Measured properties

Task: give the experimental result for RhSn (cubic chiral B20 (FeSi type), P213, Z = 4, single crystal, 300 K, single-crystal X-ray diffraction).
Answer: unit cell volume 135.1 Å³

Q: What unit cell volume has been measured for LiIO3 (P63, 10 atoms per cell, diffraction)?
A: 134.4 Å³.